compound	symmetry	case	functional	remark	top optical phonon [cm⁻¹]	measured
BiCuSn	F-43m	pressure: 1.5 GPa	GGA-PBEsol	without LO-TO splitting	119	-
CV2	P-3m1	-	DFT-LDA	without LO-TO splitting	716	-
Al₂Sb₂Sr	R-3m	-	r²SCAN+rVV10	without LO-TO splitting	409	-
CsEuS₄Si	P2₁2₁2₁	-	r²SCAN+rVV10	without LO-TO splitting	539	-
BaO	P6₃/mmc	-	DFT-LDA	without LO-TO splitting	273	BaO (Fm-3m): highest zone-centre phonon 146 cm⁻¹ (infrared TO mode)
CoS₃Sb	Pnma	-	r²SCAN	without LO-TO splitting	378	-
AuO₄Sb	Cc	-	r²SCAN	without LO-TO splitting	827	-
O₄ScTa	Pnc2	-	r²SCAN	without LO-TO splitting	856	-